{"formula": "CdCON2H4Cl2", "sg": "P-1", "xc": "r²SCAN+rVV10", "mean net atomic charge of Cd from Bader analysis [e]": 1.26, "mean net atomic charge of C from Bader analysis [e]": 2.04, "mean net atomic charge of O from Bader analysis [e]": -1.28, "mean net atomic charge of N from Bader analysis [e]": -1.30, "mean net atomic charge of H from Bader analysis [e]": 0.47, "mean net atomic charge of Cl from Bader analysis [e]": -0.65}
{"formula": "cesium silver gold phosphide (Cs4AgAuP2)", "sg": "C2/m", "xc": "r²SCAN+rVV10", "average Bader volume of Cs [Å3]": 36.0, "average Bader volume of Ag [Å3]": 27.2, "average Bader volume of Au [Å3]": 31.0, "average Bader volume of P [Å3]": 33.2}
{"formula": "Ho2O2Se", "sg": "P-3m1", "case": "300 K", "xc": "DFT-r2SCAN", "lattice contribution to the thermal conductivity along a within one grain of size 100 nm [W m⁻¹ K⁻¹]": 11, "lattice thermal conductivity along the b axis within a single 100 nm grain [W m⁻¹ K⁻¹]": 11, "c-axis κ_ph within one 100 nm crystallite [W m⁻¹ K⁻¹]": 6.3}
{"formula": "ZnGeO3 ilmenite", "case": "Li substitutional on Zn (Li_Zn)", "xc": "DD-RSH-CAM", "E(+/0) - E_VBM [eV]": 1.51, "E_CBM - E(+/0) [eV]": 4.33, "E(0/-) - E_VBM [eV]": 1.85, "E_CBM - E(0/-) [eV]": 3.98}
{"formula": "Y5PdAl4", "sg": "P4/mmm", "xc": "DFT-r2SCAN", "Y 4d electron count per atom (filled states)": 2.2, "occupied Y 4d band center relative to the Fermi level [eV]": -2.18, "Pd 4d electron count per atom (filled states)": 9.3, "occupied Pd 4d band center relative to the Fermi level [eV]": -3.38, "Al 3p electron count per atom (filled states)": 2.2, "occupied Al 3p band center relative to the Fermi level [eV]": -2.24}
{"formula": "Hf-Zr-Rh compound Hf4ZrRh", "sg": "P4/mmm", "case": "-0.5% strain applied along the [001] axis", "xc": "DFT-r2SCAN", "average volume per atom [Å^3/atom]": 20.6}
{"formula": "strontium rhenium nitride (SrReN3)", "sg": "C2/c", "xc": "DFT-r2SCAN", "nearest-neighbour Re–N distance [Å]": 1.73, "nearest-neighbour Sr–N distance [Å]": 2.51}
{"formula": "Mg3Hg4S5Se2", "sg": "R3m", "xc": "DFT-r2SCAN", "minimum optical phonon frequency ω_min at the Γ point (imaginary modes negative) [cm⁻¹]": 17.15, "isotropic average of the lattice thermal conductivity tensor at 300 K [W m⁻¹ K⁻¹]": 1.733, "lattice thermal conductivity κ_⊥ (normal to c) at 300 K [W m⁻¹ K⁻¹]": 2.270, "isotopically pure lattice thermal conductivity κ_pure at 300 K, averaged over x, y and z [W m⁻¹ K⁻¹]": 1.770}
{"formula": "cesium lanthanum cerium telluride (Cs3La2CeTe6)", "sg": "C2/m", "xc": "r²SCAN+rVV10", "Ce 4f electron count per atom (filled states)": 1.2, "occupied Ce 4f band center relative to the valence band maximum [eV]": -0.15, "Te 5s electron count per atom (filled states)": 1.7, "occupied Te 5s band center relative to the valence band maximum [eV]": -10.47, "Te 5p electron count per atom (filled states)": 4.8, "occupied Te 5p band center relative to the valence band maximum [eV]": -1.94}
{"formula": "Sc-Zr-Au compound Sc2ZrAu2", "sg": "P4/mbm", "xc": "DFT-r2SCAN", "wavelength at the reflectance minimum [nm]": 390, "reflectivity at the dip wavelength [%]": 38}
{"formula": "yttrium chromium sulfide (YCrS3)", "sg": "Pnma", "xc": "DFT-r2SCAN", "shear modulus μ [GPa]": 48.0, "Young modulus [GPa]": 122, "Poisson coefficient": 0.28, "theoretical density [g/cm³]": 4.13, "bulk modulus under hydrostatic loading [GPa]": 89.6, "A^U": 0.40}
{"formula": "promethium silver plutonium oxide (PmAg2PuO6)", "sg": "R-3", "xc": "DFT-r2SCAN", "electron effective mass in the ab plane [m0]": 18, "electron effective mass along c [m0]": 33}
{"formula": "Mg2Hg2SeTe3", "sg": "P3m1", "case": "on the lattice of Cd2Hg2SeTe3", "xc": "DFT-HSE06", "theoretical bandgap energy [eV]": 0.50}
{"formula": "Rb2PrSbSe4", "sg": "P21/m", "xc": "r²SCAN+rVV10", "remark": "4f moments left out", "net magnetic moment μ [μB per atom]": 0.00}
{"formula": "scandium platinum aluminum germanide (Sc2Pt4AlGe)", "sg": "Amm2", "xc": "DFT-r2SCAN", "heat of formation [eV/atom]": -1.14}
{"formula": "cesium barium uranium sulfide (Cs2Ba2US6)", "sg": "C2/m", "case": "300 K", "xc": "r²SCAN+rVV10", "κ_L along a [W m⁻¹ K⁻¹]": 1.4, "lattice thermal conductivity along the b axis [W m⁻¹ K⁻¹]": 1.3, "κ_L along c [W m⁻¹ K⁻¹]": 1.1}
{"formula": "Na2Ca2US6", "sg": "C2/m", "xc": "r²SCAN+rVV10 shifted to the HSE06 gap", "index of refraction at 589 nm almost perpendicular to the ab-plane": 2.34, "refractive index n at 8° from [100] (λ = 589 nm)": 2.46, "index of refraction for b-polarized light (589 nm)": 2.52}
{"formula": "lanthanum palladium tin antimonide (La2Pd4Sn3Sb)", "sg": "P-4m2", "case": "119Sn Mössbauer spectrum", "xc": "DFT-r2SCAN", "average Mössbauer isomer shift (IS) referenced to CaSnO3 or SnO2 [mm/s]": 1.80}
{"formula": "Li4Pu3ZrSe8", "sg": "R-3m", "xc": "DFT-HSE06", "theoretical energy gap for one spin direction [eV]": 2.73}
{"formula": "cubic In2O3", "case": "complex formed by a Ga substitutional on In and a C substitutional on O (Ga_In–C_O)", "xc": "DFT-HSE06", "complex binding energy (C_O^{2+} + Ga_In^{0} ⇌ (C_O-Ga_In)^{2+}, > 0 is attractive) [eV]": 1.16}
{"formula": "Mg6Se2STe3", "sg": "P31m", "xc": "DFT-PBEsol", "heat of formation [eV/atom]": -1.02}
{"formula": "Cu2NiAl3", "sg": "P4/mmm", "xc": "HSE12s", "B_0 [GPa]": 134}
{"formula": "Ga2SiSe", "sg": "I-42d", "case": "Se on Ga's site", "xc": "r²SCAN with HSE06 band edges", "no. of unpaired electrons for defect charge +1": 0.00, "no. of unpaired electrons for defect charge 0": 1, "no. of unpaired electrons for defect charge -1": 0.00}
{"formula": "thallium cobalt chromium oxide (TlCoCrO6)", "sg": "P312", "xc": "BLYP", "theoretical bandgap energy [eV]": 0.00}
{"formula": "CdZn2Se3", "sg": "Cc", "xc": "r²SCAN+rVV10", "c_V(298 K) [J/(g K)]": 0.297}
{"formula": "Ti3MoZn2", "sg": "Cmmm", "xc": "DFT-r2SCAN", "Ti-3d N(E_F) per eV per Ti atom": 1.47, "Mo-4d N(E_F) per eV per Mo atom": 0.35, "Zn-3d N(E_F) per eV per Zn atom": 0.029}
{"formula": "Ta3Sn", "sg": "Pm-3n", "case": "-2.4% biaxial strain in the (001) plane", "xc": "PET-OMat-S (machine-learned potential)", "average volume per atom [Å^3/atom]": 18.4, "experiment": "unstrained Ta3Sn (Pm-3n): volume 18.36 Å³/atom (diffraction)"}
{"formula": "a-(HfO2)0.758(Ta2O5)0.242", "xc": "r²SCAN+rVV10", "remark": "a learned potential made the glass", "density (d) [g/cm³]": 8.853, "Young modulus [GPa]": 128.943, "average cation CN": 6.247, "mean nearest-neighbour bond distance [Å]": 2.065, "formation energy [eV/atom]": -3.437}
{"formula": "lanthanum molybdenum nitride (LaMoN3)", "sg": "Cmcm", "xc": "DFT-HSE06", "remark": "without LO-TO splitting", "highest-frequency Γ mode without LO–TO splitting [cm⁻¹]": 969}
{"formula": "alpha-KHF2", "sg": "I4/mcm", "xc": "DFT-PBEsol", "heat of formation [eV/atom]": -2.32, "experiment": "formation enthalpy -931.23 kJ/mol (α, single crystal, 298.15 K, decomposition calorimetry)"}
{"formula": "Ho(C2O4)F·4H2O", "sg": "C2/c", "xc": "r²SCAN+rVV10", "DOS effective mass m_d* of the conduction band [m0]": 12, "effective density of states in the conduction band at 300 K [per cm³]": 1e+21, "energy separation to the next conduction band [eV]": 0.00, "hole effective mass m_h* [m0]": 13, "hole density-of-states effective mass [m0]": 15, "effective density of states in the valence band at 300 K [per cm³]": 1.5e+21}
{"formula": "Y2PtGa3", "sg": "Cm", "xc": "DFT-r2SCAN", "net magnetic moment μ [μB per atom]": 0.00}